First-principles data

| Crystal | Space group | Functional | Remark | Result | experiment |
|---|---|---|---|---|---|
| Y2NiZn16 | R3m | r2SCAN meta-GGA | - | ω_p 3.49 eV; root mean square (RMS) electron velocity on the Fermi surface 4.37 ×10⁵ m/s; λ × ρ_0 19.4 ×10⁻¹⁶ Ω m²; smallest intraband plasma frequency 3.32 eV; ω_p,max 3.82 eV; ρλ along the most favorable axis 16.7 ×10⁻¹⁶ Ω m² | - |
| C6H4MoN6O8Zn2 | I-42m | r²SCAN+rVV10 and r²SCAN | - | strongest infrared line wavenumber 913 cm^-1; integrated IR intensity (strongest peak) 2043 km/mol; sum of IR intensities 8276 km/mol; frequency of the highest polar LO mode 3244 cm^-1 | - |
| AgTiPS5 | P-1 | r²SCAN+rVV10 shifted to the HSE06 gap | - | refractive index extrapolated to infinite wavelength 2.63; optical dielectric constant 6.93; n at 589 nm 3.20; zero-frequency electronic birefringence Δn(0) 0.231; Δn(589 nm) 0.748; direct absorption onset at α = 1 μm⁻¹ 1.84 eV | - |
| PdSe2S4Cl2 | P-1 | r²SCAN+rVV10 shifted to the HSE06 gap | - | refractive index n at 9° from [100] (λ = 589 nm) 2.32; refractive index n for 589 nm light polarised at 34° to the c axis 2.69; refractive index at 589 nm in a direction 56° from the b axis 3.07 | - |
| MgZnTe2 | I-42d | r²SCAN+rVV10 and r²SCAN | signs depend on the cell's orientation | piezoelectric stress constant (e14) 0.05 C m⁻²; piezoelectric stress constant (e36) 0.06 C m⁻² | - |
| TiWV2Ge2 | P4mm | DFT (PBEsol) | without LO-TO splitting | highest phonon wavenumber at q = 0 (without LO–TO splitting) 330 cm^-1 | - |
| BaPt2Ge2 | I4/mmm | r2SCAN meta-GGA | - | number of electrons in occupied 5p states per Ba atom 6.0; band center ε_5p − E_F of occupied Ba states -13.16 eV; number of electrons in occupied 5d states per Pt atom 9.0; band center ε_5d − E_F of occupied Pt states -3.45 eV; number of electrons in occupied 4s states per Ge atom 1.6; band center ε_4s − E_F of occupied Ge states -8.62 eV | - |
| In2GaAlTe4 | C2 | r²SCAN and r²SCAN+rVV10 | - | frequency of the highest polar LO mode 326 cm^-1 | - |
| TiWB3 | Cmcm | r2SCAN meta-GGA | - | ω_p 4.91 eV; root mean square (RMS) electron velocity on the Fermi surface 5.83 ×10⁵ m/s; λ × ρ_0 12.5 ×10⁻¹⁶ Ω m²; smallest intraband plasma frequency 4.66 eV; ω_p,max 5.06 eV; ρλ along the most favorable axis 11.7 ×10⁻¹⁶ Ω m² | - |
| RhAuBi3 | P2_1/c | r²SCAN+rVV10 | - | Rh 4d partial density of states at the Fermi level per eV per Rh atom 0.55; Au 5d partial density of states at the Fermi level per eV per Au atom 0.12; Bi 6s partial density of states at the Fermi level per eV per Bi atom 0.046; Bi 6p partial density of states at the Fermi level per eV per Bi atom 0.50 | - |
| Pb2CoTeO6 | R-3 | PBEsol+DMFT | - | largest screened d-shell local moment in the paramagnetic phase 2.857 μB; maximum short-time (τ = 0) d-shell moment 2.884 μB | - |
| NiN2Se2 | C2/m | r²SCAN+rVV10 | - | vib. free energy (50 K) 55 meV/atom; vib. free energy (100 K) 50 meV/atom; vib. free energy (200 K) 28 meV/atom; vib. free energy (600 K) -142 meV/atom; vib. free energy (1000 K) -381 meV/atom | - |
| C12H16AuNS | P-1 | r²SCAN+rVV10 | - | C44 3.1 GPa; C55 9.4 GPa; C66 6.7 GPa; C14 -1.1 GPa; C15 0.9 GPa; C16 -1.6 GPa | - |
| Rb4ZnCdPbSn | Cm | DFT-LDA | doubtful: it includes the strain energy of another functional's geometry | ΔE_f -0.14 eV per atom | - |
| vysotskite (PdS) | P42/m | optB86b-vdW | - | ΔE_f -0.41 eV per atom | formation enthalpy = -75 kJ/mol (298 K, thermochemical tables) |
| Tl2Cu2ZrTe4 | C2/m | r²SCAN+rVV10 | - | total magnetic moment per atom 0.00 μB/atom | - |